First-principles data

When MgZn3O4 [P3m1] (+1% biaxial strain in the (0001) plane) is calculated with r2SCAN, the calculated lowest direct bandgap is 1.671 eV. Experimentally, Mg0.25Zn0.75O (alloy, wurtzite, P63mc) has a band gap of 3.8 eV (film, 300 K, optical absorption). When GdGaAl [Imm2] is calculated with r2SCAN, the net spin moment is 2.59 μ_B/atom. We ran PBEsol on GaBAsSb [R3m] (+2.4% biaxial strain in the (0001) plane) and found that its (0001) out-of-plane strain is -0.754 %. We ran PBEsol on sodium hexafluorophosphate [Fm-3m] (+1.5% biaxial strain in the (001) plane) and found that its calculated lowest direct bandgap is 7.078 eV. We ran PBEsol, quasi-harmonic to first order on Co2Ni2BeB4 [Immm] and found that its mean linear thermal expansivity at room temperature calculated with the PBEsol functional is 7.2 10⁻⁶/K, its average αL (PBEsol, 300–1000 K) is 9.1 10⁻⁶/K, its thermodynamic Gruneisen parameter γth from PBEsol at room temperature is 1.26 and its isochoric thermal pressure coefficient at room temperature calculated with the PBEsol functional is 4.70 MPa/K. We ran r2SCAN on NaMgN [Pbcm] and found that its formation energy per atom is -0.46 eV atom⁻¹. When vacancy-ordered double perovskite cesium hexaiodohafnate is calculated with SevenNet-0 (machine-learned potential), the volume is 47.9 Å³ per atom. Experimentally, it has a volume of 43.46 Å³/atom (diffraction). When rock-salt holmium monobismuthide is calculated with r2SCAN, the ρ is 10.05 g/cm^3, the ΔE vs. competing phases is -287 meV per atom and the DOS(EF) is 0.11 per eV per atom. We ran r2SCAN on PdB [Fm-3m] and found that its ρ is 8.69 g/cm^3, its cohesive energy is 4.72 eV atom⁻¹ and its DOS(EF) is 0.37 per eV per atom. When Chevrel-phase Mo6AgS8 (+0.75% uniaxial strain along [1-100]) is calculated with PET-MAD-S 1.6 (machine-learned potential), the volume is 18.7 Å³ per atom. When La9Co [P-3m1] is calculated with r2SCAN, the maximum local magnetic moment is 1.62 μ_B, the μ_0M_s is 0.05 T and the Fermi-level spin polarization magnitude is 2 %. When NaPr2OsO6 [P21/c] is calculated with r2SCAN, the largest altermagnetic band splitting is 0.07 eV, the average altermagnetic (AM) splitting of opposite-spin bands is 0.014 eV and the altermagnetic (AM) stabilisation energy ΔE = min(E_non-AM) − min(EAM) is -0.5 meV per magnetic atom. When Cs3Sb7 [P63] is calculated with r2SCAN, the net spin moment is 0.00 μ_B/atom. When PdBi [R-3m] is calculated with PBE, the volume is 24.7 Å³ per atom. In experiments on PdBi (P63/mmc), the volume is 22.04 Å³/atom (diffraction). When AlBAs2 [R3m] (-2.25% biaxial strain in the (0001) plane) is calculated with PBEsol, the θD from the mean sound velocity is 454.8 K. We ran GW (G₀W₀@PBE) on sphalerite zinc telluride (+1.5% biaxial strain in the (001) plane) and found that its calculated energy band gap is 2.12 eV. Experimentally, unstrained ZnTe (F-43m) has a band gap of 2.26 eV. When double perovskite Ba2MgTeO6 is calculated with r2SCAN, the formation energy per atom is -2.52 eV atom⁻¹. We ran r2SCAN on chalcopyrite AgFeSe2 [I-42d] and found that its effective hole mass mh* along the direction of largest mass is 1.00 m0, its vertical energy spacing from the valence band edge to the next band below is 0.15 eV, its minimum CB to CB+1 separation ΔE_min around the CBM is 0.07 eV and its minimum splitting between the top two valence bands near the VBM is 0.06 eV. We ran r2SCAN+rVV10 on SrCd2P2 [P-3m1] and found that its formation energy per atom is -0.75 eV atom⁻¹. We ran PBE on VRh2Zn [Fm-3m] and found that its ρ is 9.75 g/cm^3, its ΔE vs. competing phases is -25 meV per atom, its cohesive energy is 4.89 eV atom⁻¹ and its DOS(EF) is 1.24 per eV per atom. When IrAgCu2 [P4/mmm] is calculated with PBEsol, the ρ is 13.38 g/cm^3, the average nearest-neighbor distance is 2.588 angstrom, the cell length a is 4.362 angstrom, the cell length c is 2.787 angstrom and the mean Ir-site bond distance (CN = 12) is 2.704 angstrom. We ran HSE06 on PdSeIBr [P-1] and found that its calculated energy band gap is 1.31 eV. When hexagonal lanthanum oxysulphide (+1.6% biaxial strain in the (0001) plane) is calculated with PBEsol, the volume is 19.6 Å³ per atom. As measured, unstrained La2O2S (P-3m1) has a volume of 19.70 Å³/atom (diffraction). When RbYZnS3 [Cmcm] is calculated with DD-r2SCANH with spin-orbit coupling, the calculated energy band gap is 4.43 eV. We ran PBEsol on Rb2Te [Fm-3m] (on the lattice of K2Te) (remark: without LO-TO splitting) and found that its maximum zone-center phonon frequency (no LO-TO splitting) is 106 cm^-1. We ran rSCAN on Ga2AlPSb2 [I-4m2] and found that its conduction-band effective mass is 0.19 m0. We ran r2SCAN on NiSiS [Pca21] and found that its formation energy per atom is -0.47 eV atom⁻¹. We ran r2SCAN+D4 on Si2H6Se [P42nm] and found that its ρ is 1.59 g/cm^3 and its ΔE vs. competing phases is 14 meV per atom. When Na5Mg [P-62m] is calculated with LDA, the volume is 30.7 Å³ per atom. When a thin (100)-oriented layer of Ga5As2Sb3 (about 8 Å thick ({110} on the underlying cubic axes), with P for the outermost As) is calculated with HSE06, the calculated lowest direct bandgap is 1.417 eV. When CsK2CuSi4 [Ama2] is calculated with r2SCAN, the formation energy per atom is -0.11 eV atom⁻¹. We ran r2SCAN on LiCuS4 [Pna21] and found that its net spin moment is 0.00 μ_B/atom.